PBEsol+DMFT gives the (100) surface of LaCoNiAs2 (I-4m2) (8.1 Å film) a Sommerfeld coefficient of 22.245 mJ/(mol K²).

PBEsol+DMFT predicts that T′-La2CuO4 (I4/mmm) (+1.8% shear strain between [001] and [110]) has a Sommerfeld coefficient of 2.702 mJ/(mol K²).

PBEsol+DMFT gives Ti2AlN (P6_3/mmc, No. 194) a Sommerfeld coefficient of 5.608 mJ/(mol K²). As measured, it has a Sommerfeld coefficient of 5.92 mJ/(mol K²) (MAX phase, low-temperature heat capacity).

PBEsol+DMFT gives Ir4CoAl5 (P4/mmm, No. 123) a Sommerfeld coefficient of 7.26 mJ/(mol K²).

PBEsol+DMFT gives Sc3Fe2RuSi3 (Amm2, No. 38) ((001) plane strained biaxially by -2.4%) a Sommerfeld coefficient of 15.480 mJ/(mol K²).

PBEsol+DMFT gives TiCuAl3 (P3m1) a Sommerfeld coefficient of 8.180 mJ/(mol K²).

PBEsol+DMFT gives Mo2O3 (R-3c, No. 167) (ε_[11-20] = +1%, uniaxial) a Sommerfeld coefficient of 1.175 mJ/(mol K²).

PBEsol+DMFT predicts that TiSe (Pnma) has a Sommerfeld coefficient of 3.222 mJ/(mol K²).

PBEsol+DMFT predicts that SrRuO3 (P63/mmc) has a Sommerfeld coefficient of 22.980 mJ/(mol K²). In experiments on SrRuO3 (Pnma), the Sommerfeld coefficient is 33 mJ/(mol K²).

PBEsol+DMFT gives WVO4 (I41md) a Sommerfeld coefficient of 9.888 mJ/(mol K²).

PBEsol+DMFT predicts that Hf2VZn (P4/mmm, No. 123) has a Sommerfeld coefficient of 24.116 mJ/(mol K²).

PBEsol+DMFT predicts that Cr6CSe2 (C2/m, No. 12) has a Sommerfeld coefficient of 27.450 mJ/(mol K²).

PBEsol+DMFT predicts that L12 Ni3In (+3% [001]/[110] shear strain) has a Sommerfeld coefficient of 26.536 mJ/(mol K²). Experiment gives Ni3In (P63/mmc) a Sommerfeld coefficient of 51.6 mJ/(mol K²) (with the phonons' share taken from Ni₃Sn, at a low temperature, from the heat capacity, on a sintered polycrystal).

PBEsol+DMFT predicts that VAg (P4/nmm) (at 16 GPa) has a Sommerfeld coefficient of 6.812 mJ/(mol K²).

PBEsol+DMFT gives Zr3PdNi3P4 (Pm, No. 6) a Sommerfeld coefficient of 6.76 mJ/(mol K²).

PBEsol+DMFT predicts that SrRuGe3 (I4mm) has a Sommerfeld coefficient of 7.005 mJ/(mol K²).

PBEsol+DMFT gives LiMoCl6 (R-3, No. 148) a Sommerfeld coefficient of 39.336 mJ/(mol K²).

PBEsol+DMFT gives the (001) surface plane of CrP4 (C2/c, No. 15) (t_film = 5.3 Å) a Sommerfeld coefficient of 8.915 mJ/(mol K²).

PBEsol+DMFT gives the (100) surface of NiAlNO (P4/nmm) (5.3 Å film) a Sommerfeld coefficient of 5.644 mJ/(mol K²).

PBEsol+DMFT predicts that ZrTiCSe (P-6m2) has a Sommerfeld coefficient of 2.452 mJ/(mol K²).

PBEsol+DMFT predicts that the (10-11) surface plane of IrCo (P-3m1, No. 164) (t_film = 8.8 Å) has a Sommerfeld coefficient of 30.88 mJ/(mol K²).

PBEsol+DMFT predicts that Gd3TiO (P-4m2, No. 115) (cell parameters taken from Gd3ZrO) has a Sommerfeld coefficient of 13.325 mJ/(mol K²).

PBEsol+DMFT gives ordered W0.5Mo0.5Pt (I4/mmm, No. 139) a Sommerfeld coefficient of 3.788 mJ/(mol K²).

PBEsol+DMFT predicts that TiZn (P4/mmm, No. 123) has a Sommerfeld coefficient of 7.366 mJ/(mol K²).

PBEsol+DMFT gives LuPd2Ga2 (I4/mmm, No. 139) (cell parameters taken from LuPd2Si2) a Sommerfeld coefficient of 6.705 mJ/(mol K²).

PBEsol+DMFT predicts that the (110) surface of NbVFe2 (P4/mmm) (3.9 Å film) has a Sommerfeld coefficient of 27.212 mJ/(mol K²).

PBEsol+DMFT gives L21 TiCo2Al (ε_[110] = +2%, uniaxial) a Sommerfeld coefficient of 18.808 mJ/(mol K²).

PBEsol+DMFT predicts that CsCuF5 (Immm, No. 71) has a Sommerfeld coefficient of 2.632 mJ/(mol K²).

PBEsol+DMFT gives a (110)-oriented film of Zr3Fe2Rh (thickness ≈ 9 Å, indexed as {110} in the underlying cubic cell) a Sommerfeld coefficient of 14.862 mJ/(mol K²).

PBEsol+DMFT gives Hf2TiSnTe6S2 (P2/m, No. 10) a Sommerfeld coefficient of 8.11 mJ/(mol K²).

PBEsol+DMFT gives Ti2Pd5Cu (I4/mmm, No. 139) a Sommerfeld coefficient of 36.896 mJ/(mol K²).

PBEsol+DMFT gives D1a WNi4 (cell parameters taken from MnNi4) a Sommerfeld coefficient of 13.825 mJ/(mol K²).